First-principles data

| compound | symmetry | system | theory | remark | result | expt. |
|---|---|---|---|---|---|---|
| yttrium rhodium indium silicide Y₂Rh₅InSi₂ | P4/mbm | - | r2SCAN | - | energy above hull 0.0 meV/atom; cohesive energy 5.72 eV/atom; states at Fermi level 0.28 per eV per atom; unenhanced Sommerfeld coefficient 6.6 mJ/(mol K²); density 8.61 g/cm³ | - |
| MgTiGa2 | P4/mmm | -0.8% uniaxial strain along [001] | PBEsol+DMFT | - | electronic heat capacity coefficient γ 4.236 mJ/(mol K²) | - |
| palladium silver telluride Pd₈AgTe₂ | Cm | - | r2SCAN | - | energy above hull 40 meV/atom; cohesive energy 3.84 eV/atom; states at Fermi level 0.51 per eV per atom; unenhanced Sommerfeld coefficient 13.3 mJ/(mol K²); density 10.77 g/cm³; formation energy with spin-orbit coupling -0.172 eV/atom | - |
| intermetallic CaAuBi | R3m | - | r²SCAN+rVV10 | - | energy above hull 82 meV/atom; cohesive energy 3.57 eV/atom; states at Fermi level 0.21 per eV per atom; unenhanced Sommerfeld coefficient 1.50 mJ/(mol K²); density 9.13 g/cm³; formation energy with spin-orbit coupling -0.696 eV/atom | - |
| intermetallic TaW₃Nb₂ | Cmm2 | with the lattice vectors of TaW₃Mo₂ | PBEsol+DMFT | - | electronic heat capacity coefficient γ 9.498 mJ/(mol K²) | - |
| Nb6WAl | Pm-3 | - | PBEsol+DMFT | - | electronic heat capacity coefficient γ 19.016 mJ/(mol K²) | - |
| KPb2I5 | I4/mcm | - | r²SCAN+rVV10 | - | isochoric heat capacity (50 K) 148.8 J/(mol K); isochoric heat capacity (100 K) 184.0 J/(mol K); isochoric heat capacity (200 K) 195.2 J/(mol K); isochoric heat capacity (298 K) 197.6 J/(mol K); isochoric heat capacity (600 K) 199.2 J/(mol K); isochoric heat capacity (1000 K) 199.2 J/(mol K) | - |
| intermetallic V₃Cr₄Mn | P4/mmm | - | r2SCAN | - | energy above hull 49 meV/atom; cohesive energy 3.91 eV/atom; states at Fermi level 0.66 per eV per atom; unenhanced Sommerfeld coefficient 12.40 mJ/(mol K²); density 6.66 g/cm³ | - |
| Mo₂PtSe₄Te₂ | P6̄m2 | - | PBEsol+DMFT | - | electronic heat capacity coefficient γ 6.336 mJ/(mol K²) | - |
| Hf6Zn7 | R-3m | - | r2SCAN | - | energy above hull 0.0 meV/atom; cohesive energy 3.98 eV/atom; states at Fermi level 0.49 per eV per atom; unenhanced Sommerfeld coefficient 14.9 mJ/(mol K²); density 11.3 g/cm³; formation energy with spin-orbit coupling -0.255 eV/atom | - |
| intermetallic Tb₄Bi₃ | I4̄3d | - | r²SCAN+rVV10 | - | energy above hull 43 meV/atom; states at Fermi level 0.59 per eV per atom; unenhanced Sommerfeld coefficient 9.73 mJ/(mol K²); density 10.25 g/cm³; net moment without 4f moments 2.66 μB per formula unit; formation energy with spin-orbit coupling -0.942 eV/atom | - |
| lanthanum rhodium boride LaRh₃B₂ | P6/mmm | - | PBEsol+DMFT | - | electronic heat capacity coefficient γ 7.500 mJ/(mol K²) | Sommerfeld coefficient = 11.82 mJ/(mol K²) (from the heat capacity, on a polycrystal) |
| CaPd15Bi4 | P4/mmm | - | r2SCAN | - | energy above hull 18 meV/atom; cohesive energy 3.93 eV/atom; states at Fermi level 0.43 per eV per atom; unenhanced Sommerfeld coefficient 20.4 mJ/(mol K²); density 11.94 g/cm³; formation energy with spin-orbit coupling -0.247 eV/atom | - |
| cobalt titanium sulfide CoTi₂S₄ | C2/m | - | r2SCAN | - | energy above hull 0.0 meV/atom; cohesive energy 5.04 eV/atom; states at Fermi level 0.38 per eV per atom; unenhanced Sommerfeld coefficient 6.23 mJ/(mol K²); density 4.12 g/cm³ | - |
| G-type lanthanum disilicate (La2Si2O7) | - | - | r2SCAN | - | isochoric heat capacity (50 K) 36 J/(mol K); isochoric heat capacity (100 K) 89 J/(mol K); isochoric heat capacity (200 K) 154 J/(mol K); isochoric heat capacity (298 K) 192 J/(mol K); isochoric heat capacity (600 K) 244 J/(mol K); isochoric heat capacity (1000 K) 262 J/(mol K) | - |
| Ni14CuAl | Amm2 | - | r2SCAN | - | energy above hull 44 meV/atom; cohesive energy 4.60 eV/atom; states at Fermi level 1.06 per eV per atom; unenhanced Sommerfeld coefficient 39.8 mJ/(mol K²); density 8.85 g/cm³ | - |
| ordered Ga₀.₈₇₅Al₀.₁₂₅Bi | F4̄3m | - | r²SCAN+rVV10, harmonic | - | ratio of the lowest phonon gap's upper edge to its lower (1 if there is no gap) by r2SCAN 1.47; zero-point energy by r2SCAN 23.3 meV per atom; vibrational entropy at 298 K by r2SCAN 87.4 J/(mol K) | - |
| barium magnesium ruthenium oxide Ba₂MgRuO₆ | Fm3̄m | - | r2SCAN | - | energy above hull 0.0 meV/atom; cohesive energy 5.28 eV/atom; states at Fermi level 0.56 per eV per atom; unenhanced Sommerfeld coefficient 13.2 mJ/(mol K²); density 6.30 g/cm³ | - |
| quadruple perovskite Cu₃Mn₄O₁₂Tm | Im3̄ | - | r²SCAN+U | - | energy above hull 17 meV/atom; states at Fermi level 0.17 per eV per atom; unenhanced Sommerfeld coefficient 8.0 mJ/(mol K²); density 6.76 g/cm³; net moment without 4f moments 10.00 μB per formula unit | - |
| MoMn2Al | P4/mmm | - | PBEsol+DMFT | - | electronic heat capacity coefficient γ 15.452 mJ/(mol K²) | - |
| magnesium rhodium arsenide Mg₂Rh₂As | P4/mbm | - | r2SCAN | - | energy above hull 109 meV/atom; cohesive energy 3.97 eV/atom; states at Fermi level 0.45 per eV per atom; unenhanced Sommerfeld coefficient 5.25 mJ/(mol K²); density 6.60 g/cm³ | - |
| intermetallic TiFe₃ | P4/mmm | - | r2SCAN | - | energy above hull 43 meV/atom; cohesive energy 4.79 eV/atom; states at Fermi level 0.54 per eV per atom; unenhanced Sommerfeld coefficient 5.12 mJ/(mol K²); density 7.20 g/cm³ | - |
| copper zinc tungsten oxide CuZnW₂O₈ | P1 | - | r²SCAN+U, quasi-harmonic to first order, at constant pressure, with the electrons' part, if any | - | heat capacity at constant pressure at 300 K by r2SCAN+U 224 J/(mol K) | - |
| intermetallic La₅Ni₆Al₁₁ | Cmmm | - | r2SCAN | - | energy above hull 65 meV/atom; cohesive energy 4.52 eV/atom; states at Fermi level 0.37 per eV per atom; unenhanced Sommerfeld coefficient 19.4 mJ/(mol K²); density 5.44 g/cm³ | - |
| intermetallic Ni₃Li | I4/mmm | - | PBEsol+DMFT | - | electronic heat capacity coefficient γ 34.948 mJ/(mol K²) | - |
| intermetallic VCr₂Pd₈ | C2/m | - | r2SCAN | - | energy above hull 17 meV/atom; cohesive energy 4.23 eV/atom; states at Fermi level 0.85 per eV per atom; unenhanced Sommerfeld coefficient 22.0 mJ/(mol K²); density 10.35 g/cm³ | - |
| terbium iridium boride TbIr₃B₂ | P6/mmm | - | r2SCAN | 4f levels left out | energy above hull 8 meV/atom; states at Fermi level 0.28 per eV per atom; unenhanced Sommerfeld coefficient 3.96 mJ/(mol K²); density 15.67 g/cm³; formation energy with spin-orbit coupling -0.748 eV/atom | - |
| Rb₂PdI₆ (rubidium hexaiodopalladate) | Fm3̄m | - | r²SCAN+rVV10 | - | energy above hull 0.0 meV/atom; cohesive energy 2.53 eV/atom; states at Fermi level 0.16 per eV per atom; unenhanced Sommerfeld coefficient 3.51 mJ/(mol K²); density 5.00 g/cm³; formation energy with spin-orbit coupling -0.880 eV/atom | - |
| lanthanum yttrium bismuth oxide LaYBiO₂ | I4mm | - | r2SCAN | - | energy above hull 20 meV/atom; cohesive energy 6.12 eV/atom; states at Fermi level 0.14 per eV per atom; unenhanced Sommerfeld coefficient 1.65 mJ/(mol K²); density 7.11 g/cm³; formation energy with spin-orbit coupling -2.921 eV/atom | - |
| niobium indium silicide Nb₁₂In₃Si | Pmmm | - | r2SCAN | - | energy above hull 55 meV/atom; cohesive energy 5.70 eV/atom; states at Fermi level 1.36 per eV per atom; unenhanced Sommerfeld coefficient 51.2 mJ/(mol K²); density 8.49 g/cm³ | - |
| cobalt platinum sulfide Co₅PtS₈ | F4̄3m | - | r2SCAN | - | energy above hull 51 meV/atom; cohesive energy 4.27 eV/atom; states at Fermi level 0.36 per eV per atom; unenhanced Sommerfeld coefficient 11.8 mJ/(mol K²); density 5.84 g/cm³; formation energy with spin-orbit coupling -0.482 eV/atom | - |
| intermetallic YPd₄Au₈ | I4/mmm | - | r2SCAN | - | energy above hull 53 meV/atom; cohesive energy 3.98 eV/atom; states at Fermi level 0.30 per eV per atom; unenhanced Sommerfeld coefficient 9.4 mJ/(mol K²); density 14.73 g/cm³; formation energy with spin-orbit coupling -0.292 eV/atom | - |